Simulation summary

compound  symmetry  case  theory  remark  result  measured
Ca₂ScTaO₆  P4/mmm, No. 123  -  LAK  doubtful  directional harmonic mean hole mass ⟨1/mh*⟩⁻¹ 0.803 mₑ  -
Pr2Te4O11  C2/c  -  r²SCANh  4f levels left out  theoretical E_gap 4.63 eV  -
zirconium ditelluride/monolayer molybdenum ditelluride contact  -  -  r²SCAN+rVV10  -  unrelaxed interfacial cleavage energy 0.271 J m⁻²; out-of-plane spacing between the 2D layer and the electrode 3.728 angstrom; contact work function 5.039 eV; E_vac(with sheet) − E_vac(without sheet) -0.167 eV  -
Au₂ZnSiS₄  Pmn2₁, No. 31  -  PET-MAD-S 1.6 (machine-learned potential)  -  ΔHf -0.46 eV/atom  -
NaGaTe2  P-3m1  -  r2SCAN  doubtful: the gap is so narrow that the bands may be crossed or inverted  theoretical smallest direct gap 0.565 eV  -
Mg₃WN₄  Pmn2₁, No. 31  at 300 kelvin  r2SCAN  -  lattice thermal conductivity 37 W/mK; κL (isotopically pure) 39 W/mK; κL at 100 nm grain size 15 W/mK; thermal diffusivity of the lattice 16 mm²/s; CV 2.27 MJ/(m³ K); heat-capacity-weighted relative anharmonic linewidth (% of phonon frequency) 0.65  -
LiNb8O10  I41/amd  -  r2SCAN  -  reflectance at 450 nm 37 %; reflectance at 550 nm 33 %; reflectance at 633 nm 29 %; reflectance at 650 nm 28 %  -
Ga₆P₄SbAs  C222, No. 21  -  evGW@r²SCAN  -  theoretical E_gap 1.70 eV  -
SrGaP  Pnma, No. 62  (110) surface plane, thickness t = 7.7 Å  r2SCAN  -  average nearest-neighbor distance ⟨dNN⟩ 2.589 angstrom; distance between the top and bottom atomic planes of the slab 7.040 angstrom; minimum atomic pair distance r_min 2.280 angstrom  -
Y2SnS4  R-3m  -  r2SCAN  -  rigidity modulus 13 GPa; Young's modulus 34 GPa  -
rorisite (CaClF)  P4/nmm  -  r²SCAN shifted to the HSE06 gap  -  refractive index n (λ → ∞) 1.70; high-frequency dielectric constant 2.88; refractive index at 589 nm 1.72; zero-frequency electronic birefringence Δn(0) 0.025; birefringence (λ = 589 nm) 0.027; Abbe no. 57  refractive index 1.635 (at 589 nm, along c)
Li2RuAl  Fm-3m  -  r2SCAN  -  V/N 12.5 A^3/atom  -
Ti4Fe2Pd3Sn4  P42/nmc  -  r2SCAN  -  theoretical E_gap 0.00 eV  -
MgHgZn2S4  I-42m  -  r2SCAN  -  mean phonon frequency ⟨ω⟩ for Mg atoms 265 cm-1; mean phonon frequency ⟨ω⟩ for Hg atoms 60 cm-1; mean phonon frequency ⟨ω⟩ for Zn atoms 143 cm-1; mean phonon frequency ⟨ω⟩ for S atoms 257 cm-1  -
In3GaSn  P21/m  -  r2SCAN  -  shortest In–Ga distance 2.87 angstrom; shortest Ga–Sn distance 2.94 angstrom  -
inverse spinel Zn₂SnO₄  Imma, No. 74  Cᵢ defect  r2SCAN  -  binding energy for single-C insertion -4.62 eV; lattice volume expansion due to a single carbon interstitial 12.5 Å³; change in total magnetization of the cell upon insertion of one C atom 0.00 Bohr magnetons  -